Calculated properties

Compound  Space group  Theory  Result  experiment
rhombohedral Ni4Pt3  R3  r2SCAN+SOC  magnetic anisotropy constant -0.46 MJ/m³; magnetic anisotropy energy -0.065 meV per magnetic atom; spin magnetisation 0.58 T  -
NbFePt4  C2/m  r2SCAN+SOC  magnetic anisotropy constant 2.63 MJ/m³; magnetic anisotropy energy 1.5 meV per magnetic atom; magnetic anisotropy field 16 T; magnetic hardness parameter 4.42; bound on the energy product 34 kJ/m³; spin magnetisation 0.41 T  -
tetragonal Y2FeAl8  P4/mmm  r2SCAN+SOC  magnetic anisotropy constant -0.13 MJ/m³; magnetic anisotropy energy -0.17 meV per magnetic atom  -
monoclinic Ti2NbIn2  C2/m  r2SCAN+SOC  magnetic anisotropy constant 0.12 MJ/m³; magnetic anisotropy energy 0.035 meV per magnetic atom  -
orthorhombic Co3Pt13  Amm2  r2SCAN+SOC  magnetic anisotropy constant 0.73 MJ/m³; magnetic anisotropy energy 0.36 meV per magnetic atom; magnetic anisotropy field 3.1 T; magnetic hardness parameter 1.64; bound on the energy product 68 kJ/m³; spin magnetisation 0.58 T  -
tetragonal Fe3IrPt2  P4/mmm  r2SCAN+SOC  magnetic anisotropy constant -13.2 MJ/m³; magnetic anisotropy energy -2.3 meV per magnetic atom  -
orthorhombic CoRhSb2  Pmma  r2SCAN+SOC  magnetic anisotropy constant 0.33 MJ/m³; magnetic anisotropy energy 0.15 meV per magnetic atom  -
cubic La12Co6Cu  Im-3  r2SCAN+SOC  magnetic anisotropy constant 0.12 MJ/m³; magnetic anisotropy energy 0.064 meV per magnetic atom  -
hexagonal Cr3TeO8  P63mc  r2SCAN+SOC  magnetic anisotropy constant -0.26 MJ/m³; spin magnetisation 0.69 T  -
tetragonal V4Rh5In  P4/mmm  r2SCAN+SOC  magnetic anisotropy constant 0.31 MJ/m³; magnetic anisotropy energy 0.069 meV per magnetic atom  -
Ti3Fe2Ru  P4/mmm  r2SCAN+SOC  magnetic anisotropy constant -0.10 MJ/m³; magnetic anisotropy energy -0.017 meV per magnetic atom  -
trigonal MnGe2I6  P-31m  r2SCAN+SOC  magnetic anisotropy constant -0.023 MJ/m³; magnetic anisotropy energy -0.046 meV per magnetic atom  -
tetragonal Ca2MnCu3Ge4  P-4m2  r2SCAN+SOC  magnetic anisotropy constant -0.13 MJ/m³; magnetic anisotropy energy -0.14 meV per magnetic atom; spin magnetisation 0.22 T  -
CoRhIr6  P4/mmm  r2SCAN+SOC  magnetic anisotropy constant 0.40 MJ/m³; magnetic anisotropy energy 0.27 meV per magnetic atom  -
orthorhombic CrNiPt3  Cmcm  r2SCAN+SOC  magnetic anisotropy constant 3.86 MJ/m³; magnetic anisotropy energy 0.84 meV per magnetic atom  -
cubic CrGe  P213  r2SCAN+SOC  magnetic anisotropy constant 0.51 MJ/m³; magnetic anisotropy energy 0.093 meV per magnetic atom  -
Ni8Si  I4/mmm  r2SCAN+SOC  magnetic anisotropy constant -0.52 MJ/m³; magnetic anisotropy energy -0.039 meV per magnetic atom; spin magnetisation 0.51 T  -
orthorhombic Fe3Sn  Pmmn  r2SCAN+SOC  magnetic anisotropy constant 0.088 MJ/m³; magnetic anisotropy energy 0.010 meV per magnetic atom; spin magnetisation 1.65 T  Fe3Sn (P63/mmc): magnetic anisotropy constant = -1.23 MJ/m³ (at 2 K, by magnetometry, on a single crystal), saturation magnetisation = 1.48 T (300 K)
trigonal BiRu2O6  P-31m  r2SCAN+SOC  magnetic anisotropy constant 1.51 MJ/m³; magnetic anisotropy energy 0.54 meV per magnetic atom  -
W2FeIr9  P4/mmm  r2SCAN+SOC  magnetic anisotropy constant 1.63 MJ/m³; magnetic anisotropy energy 1.7 meV per magnetic atom  -
tetragonal ZrTi4Co5  P4/mmm  r2SCAN+SOC  magnetic anisotropy constant -0.088 MJ/m³; magnetic anisotropy energy -0.015 meV per magnetic atom; spin magnetisation 0.39 T  -
tetragonal Ni2PtGa  P4/mmm  r2SCAN+SOC  magnetic anisotropy constant 1.99 MJ/m³; magnetic anisotropy energy 0.31 meV per magnetic atom; magnetic anisotropy field 22 T; magnetic hardness parameter 7.03; bound on the energy product 10 kJ/m³; spin magnetisation 0.23 T  -